Simulation summary

triclinic C$_9$H$_{10}$ClNO$_5$S (space group P-1) by r2SCAN+rVV10 → m$_h$* at 9° from [110] 4.8 m_0, m$_h$* at 26° from [1−10] 6.3 m_0
Sc5Ni (space group C2/m) by r2SCAN → free-carrier plasma frequency 2.64 eV, RMS Fermi velocity 2.65 ×10⁵ m/s, ρ$_0$ × λ 20.4 ×10⁻¹⁶ Ω m², lowest Drude plasma frequency 2.13 eV, plasma frequency along the direction where it is highest 3.11 eV, ρλ along the most favorable axis 15.1 ×10⁻¹⁶ Ω m²
Cs4KRb3Te4 (space group P-43m) by r2SCAN → ε$_s$ 5.9
orthorhombic RbBeRhSe$_3$ (space group Cmcm) by r2SCAN → mean Bader effective charge Q$_B$ of Rb 0.82 e, mean Bader effective charge Q$_B$ of Be 1.64 e, mean Bader effective charge Q$_B$ of Rh 0.40 e, mean Bader effective charge Q$_B$ of Se -0.95 e
tetragonal ZnGeN$_2$ (space group I-42d) by HSE06 → clamped-ion dielectric permittivity ε(∞) 5.23, optical refractive index 2.29, double refraction 0.009, sub-bandgap reflectance 0.153, electronic polarizability α$_e$ 6.32 Å³ per formula unit; vs observed: ZnGeN2 (alloy, P63mc): refractive index = 2.35 (film, at 632.8 nm, rutile prism coupling)
orthorhombic ZnF$_2$·4H$_2$O (space group Pca2$_1$) by r2SCAN+rVV10 → effective mass of holes in the b direction 2.9 m_0, hole effective mass along c 20 m_0, hole effective mass along the a axis 32 m_0
orthorhombic La$_2$GaSn (space group Amm2) by r2SCAN → elastic constant C$_{11}$ 106 GPa, elastic constant C$_{12}$ 36.8 GPa, elastic constant C$_{13}$ 27.4 GPa, elastic constant C$_{22}$ 93.5 GPa, elastic constant C$_{23}$ 38.2 GPa, elastic constant C$_{33}$ 111 GPa
film of Ir(111) on ZrO$_2$(210) (polar orthorhombic hafnia type) by r2SCAN+rVV10 → interfacial distance 2.14 Å
V3Si5C8 (space group P3m1), on the lattice of Ta3Si5C8 by r2SCAN → total magnetic moment per atom 0.19 μB/atom
SmPS4 (space group I41/acd), at 300 K by r2SCAN → phonon thermal conductivity 2.0 W m-1 K-1, isotopically pure lattice thermal conductivity 2.0 W m-1 K-1, lattice thermal conductivity at a crystallite size of 100 nm 1.2 W m-1 K-1, lattice heat diffusivity 1.3 mm²/s, volumetric heat capacity at constant volume 1.51 MJ/(m³ K), specific-heat-weighted anharmonic phonon linewidth in percent of frequency 2.7
Ca2Cu3InGa4 (space group P-4m2) by r2SCAN → imaginary part of the dielectric constant due to interband transitions at 0.5 eV 85, imaginary part of the dielectric constant due to interband transitions at 0.75 eV 40, imaginary part of the dielectric constant due to interband transitions at 1 eV 23, imaginary part of the dielectric constant due to interband transitions at 1.25 eV 17, imaginary part of the dielectric constant due to interband transitions at 1.5 eV 15, imaginary part of the dielectric constant due to interband transitions at 2 eV 16
tetragonal Ti$_2$NiZn (space group P4/mmm) by r2SCAN → mean Bader effective charge Q$_B$ of Ti 1.20 e, mean Bader effective charge Q$_B$ of Ni -1.38 e, mean Bader effective charge Q$_B$ of Zn -1.02 e
orthorhombic TaRh$_6$In$_5$ (space group Cmmm) by r2SCAN → shear modulus G 69 GPa, E-modulus 184 GPa
La8SbAs3Te4 (space group R-3m) by r2SCAN+rVV10 → unscreened intraband plasma energy 3.19 eV, lowest principal unscreened plasma frequency 2.89 eV, lowest plasmon frequency 1.35 eV, width of the transparent region above the plasmon frequency 0.30 eV, solar energy absorption of an opaque layer 63 %, visible light transmission (VLT) through a 10 nm film 57 %
ZrF4 (space group Ccce), sheet, 2 layers by HSE06+D3 → surface EA 3.61 eV
Na2PtCl6 (space group P21/c) by r2SCAN → electric field gradient V$_{zz}$ at Na 0.35 ×10²¹ V/m², electric field gradient asymmetry η at the sodium nucleus 0.76, unsigned quadrupole coupling constant (QCC) of Na 0.877 MHz, highest Na NQR frequency 0.479 MHz
orthorhombic Ru$_2$CuSn (space group Ama2) by r2SCAN → total magnetic moment per atom 0.00 μB/atom
tetragonal FeIr$_2$Al$_3$ (space group P4/mmm) by MACE-MPA-0 (machine-learned potential) → wavenumber of the lowest-lying optical phonon at the Brillouin zone centre (negative if imaginary) 90.12 1/cm
orthorhombic Ca$_2$SnO$_4$ (space group Pbam), Li incorporated on the Ca sublattice by DD-RSH-CAM → (0/−1) charge transition level above the VBM 2.18 eV, (0/−1) charge transition level below the CBM 3.78 eV
monoclinic La$_2$SiP$_4$ (space group P2$_1$/m) by r2SCAN → La 5d partial density of states at the Fermi level per eV per La atom 0.074, La 4f partial density of states at the Fermi level per eV per La atom 0.030, Si 3p partial density of states at the Fermi level per eV per Si atom 0.020, P 3p partial density of states at the Fermi level per eV per P atom 0.19
cubic Sr$_2$MgIrO$_6$ (space group Fm-3m) by r2SCAN → separation of the two highest valence bands in the VBM spin channel 0.36 eV
hexagonal BaBi (space group P-6m2) by PBEsol → wavenumber of the lowest-lying optical phonon at the Brillouin zone centre (negative if imaginary) 56.63 1/cm
triclinic CsSn$_2$VF$_8$ (space group P-1) by r2SCAN+U → spin splitting between the valence band edges 0.81 eV, conduction band edge splitting ΔE$_c$ between spin channels 1.13 eV
cubic C$_4$H$_{12}$Br$_4$FeAs (space group F-43m) by HSE06+D3 → V/N 15.8 Å³/atom
Ba2AlNbS6 (space group R-3m) by r2SCAN → density of states effective mass for electrons 0.43 m_0, conduction-band effective DOS at 300 K 7.2e+18 cm⁻³, splitting between the lowest and second-lowest conduction bands 0.40 eV, m$_h$* 0.68 m_0, m$_h$* (DOS) 0.69 m_0, N$_v$ at 300 K 1.4e+19 cm⁻³
trigonal Mn$_2$Ga$_2$Si(10-10) slab (space group P-3m1), 10.4 Å film by r2SCAN+rVV10 → specific surface energy 1.71 J/m²
tetragonal NiAsO$_4$ (space group I4$_1$md) by r2SCAN+U → vib. free energy (50 K) 79 meV per atom, vib. free energy (100 K) 79 meV per atom, vib. free energy (200 K) 73 meV per atom, vib. free energy (298 K) 61 meV per atom, vib. free energy (600 K) -9 meV per atom, vib. free energy (1000 K) -155 meV per atom
trigonal CsScMnBr$_6$ (space group P312) by r2SCAN → electron effective mass m* 2.77 m_0
monoclinic ordered AgSnSi$_{0.5}$Ge$_{0.5}$Se$_4$ (space group C2), -3% biaxial strain in the (010) plane by r2SCAN → V/N 29.0 Å³/atom
ErIrGa (space group Pnma) by r2SCAN → occupation n_5d per Er atom 2.1, E$_F$-referenced center of mass of the occupied Er 5d partial DOS -2.86 eV, occupation n_5d per Ir atom 8.1, E$_F$-referenced center of mass of the occupied Ir 5d partial DOS -2.64 eV, occupation n_4s per Ga atom 1.1, E$_F$-referenced center of mass of the occupied Ga 4s partial DOS -7.02 eV
rock-salt CaS (space group Fm-3m) by r2SCAN → convex hull distance ΔE$_{hull}$ 0.0 meV per atom, cohesion energy 4.98 eV atom⁻¹, density ρ 2.59 g/cm³; vs observed: cohesive energy = 219.1 kcal/mol (rock salt), density = 2.58 g/cm³ (oldhamite, cubic)
SrZnMnF6 (space group P312) by r2SCAN+U → one-dimensional rms displacement of Sr atoms at 298 K 0.103 Å, one-dimensional rms displacement of Zn atoms at 298 K 0.103 Å, one-dimensional rms displacement of Mn atoms at 298 K 0.104 Å, one-dimensional rms displacement of F atoms at 298 K 0.136 Å